Calculated properties

wurtzite boron phosphide [#186], under biaxial strain of +0.8% in the (11$\bar{2}$0) plane / GFN1-xTB (tight binding) / mean atomic volume: 12.1 Å³/atom; vs measured: unstrained BP (F-43m): volume 11.77 Å³/atom (diffraction)